Computed values

orthorhombic Mn2Fe2Pd5PtNi6 [Fmmm, no. 69] was studied in DFT (PBEsol), where its magnetization M equals 1.17 Bohr magnetons per atom.
orthorhombic FeRh5 [Cmmm, no. 65] was studied in DFT (r2SCAN), where its magnetization M equals 0.00 Bohr magnetons per atom.
Within DFT (PBEsol), cubic lanthanum ferrite is found to have a magnetization M of 0.55 Bohr magnetons per atom. As measured, LaFeO3 (orthorhombic perovskite, Pnma) has a saturation moment per atom of 0.0088 μB (single crystal, in a saturating field, weak ferromagnetic moment of canted antiferromagnet, bulk).
Within DFT (r2SCAN), Li5Ni3N3 [P-62m] is found to have a magnetization M of 0.00 Bohr magnetons per atom.
L12-ordered Fe3Pt was studied in r2SCAN+D3, where its magnetization M equals 2.33 Bohr magnetons per atom. Measurements on it find a saturation moment per atom of 2.24 μB (Cu3Au type, 0 K, ordered state).
orthorhombic Pt2O2(SeO3) [Ibam, no. 72] was studied in r2SCAN+rVV10, where its magnetization M equals 0.00 Bohr magnetons per atom.
Within DFT (r2SCAN), rock-salt mercury selenide is found to have a magnetization M of 0.00 Bohr magnetons per atom.
monoclinic CaMn2Bi2 [P21/m, no. 11] was studied in hybrid DFT (HSE06) (remark: not the ground state), where its magnetization M equals 1.66 Bohr magnetons per atom.
Within hybrid DFT (HSE06), 3R-AgScO2 is found to have a magnetization M of 0.00 Bohr magnetons per atom.
Hf4Fe2In3Sn2 [P2/m] was studied in DFT (r2SCAN), where its magnetization M equals 0.00 Bohr magnetons per atom.
LiLuO2 [I41/amd] was studied in hybrid DFT (HSE06), where its magnetization M equals 0.00 Bohr magnetons per atom.
monoclinic Cu2FeF6 [P21/c, no. 14] was studied in r2SCAN+U, where its magnetization M equals 0.00 Bohr magnetons per atom.
Within DFT (r2SCAN), monoclinic CrVS3 [P21/m, no. 11] is found to have a magnetization M of 0.00 Bohr magnetons per atom.
ZrNbWN5 [P4/mmm] was studied in DFT (r2SCAN), where its magnetization M equals 0.00 Bohr magnetons per atom.
monoclinic Fe3Ga4 [C2/m, no. 12] was studied in DFT (r2SCAN), where its magnetization M equals 0.00 Bohr magnetons per atom. When it is measured, the net moment is 0.643 μB/atom (at a low temperature, from the saturation magnetisation, on a single crystal).
Within r2SCAN+U+rVV10, monoclinic Rb2NiCl7 [C2/c, no. 15] is found to have a magnetization M of 0.10 Bohr magnetons per atom.